Calculated properties

CoSrBaN₂ (space group C2/m); Boltzmann equation in r2SCAN; off-diagonal fraction κOD/κL at 300 K (BTE, r2SCAN) 10.87 %; average frequency-normalised phonon broadening at 300 K at the r2SCAN level 4.2 %
calcium ferrite-type strontium indate, point defect Vac_Sr, in the growth that favours it most; r2SCAN with HSE06 band edges (remark: further charges may be stable); formation energy in the +3 charge state with the Fermi level at the valence band maximum 1.20 eV; formation energy in the +2 charge state with the Fermi level at the valence band maximum 1.82 eV; formation energy in the 0 charge state with the Fermi level at the valence band maximum 3.20 eV; formation energy in the -1 charge state with the Fermi level at the valence band maximum 4.25 eV; formation energy in the -2 charge state with the Fermi level at the valence band maximum 5.43 eV
pyrite-type silicon diphosphide; vdW-DF3-opt2; unit-cell parameter a 5.732 Å; vs experiment: a = 5.691 Å (diffraction)
Cu₂InNi (space group I-4m2), on the lattice of NiAgCu2; PBEsol; magnetic moment per atom 0.00 μ_B/atom
V2MoPt (space group P4/mmm); r2SCAN; B0 214 GPa
ZrHf₂Ba₃O₉ (space group P-3m1); r2SCAN; average longitudinal optical (LO) phonon energy 68 meV
BaTm2CuO5 (space group Pnma); B3LYP; volume 13.6 Å^3/atom; vs experiment: volume 13.28 Å³/atom (diffraction)
NiHfP (space group P-6m2), +1.2% biaxial strain in the (0001) plane; HSE06; electronic density of states near the Fermi level (within about 0.2 eV) 0.434 states/eV per atom; mean carrier speed at the Fermi energy 5.233 10⁵ m/s; energy difference ΔE with respect to the unstrained lattice 5.795 meV/atom; half-trace of the in-plane stress tensor (compression negative) 5.185 GPa
Ba2SrO3 (space group P-3m1); r2SCAN; elastic stiffness constant C11 134 GPa; elastic stiffness constant C12 51.4 GPa; elastic stiffness constant C13 54.3 GPa; elastic stiffness constant C33 138 GPa; elastic stiffness constant C44 45.4 GPa; elastic stiffness constant C14 4.1 GPa
EuBN₂ (space group R-3c); r2SCAN; resistivity × MFP, worst axis 178 ×10⁻¹⁶ Ω m²; current spin polarization 100 %
LaF₂I (space group R-3m), -1.5% biaxial strain in the (0001) plane; HSE06+D3; calculated direct gap Eg,dir 4.660 eV
tetragonal Ni₃P(110) on cubic Si(110); r2SCAN+rVV10; shortest nearest-neighbour distance across the interface 2.22 Å; interface dipole -0.0681 eV
InHS (space group C2/m); r2SCAN+rVV10; CBM effective mass 0.35 m0
IrCoF₆ (space group R-3); HSE06; calculated minimum direct band gap 2.00 eV
ZnCo₂CrN (space group P4/mmm); r2SCAN; avg. Bader charge (Cr) 0.98 e; avg. Bader charge (Co) 0.25 e; avg. Bader charge (Zn) 0.00 e; avg. Bader charge (N) -1.47 e
WSnCaO₆ (space group P-31c); r2SCAN; E above hull 135 meV/atom; atomisation energy per atom 5.78 eV/atom; mass density 6.07 g/cm3; formation enthalpy with spin-orbit coupling -2.396 eV/atom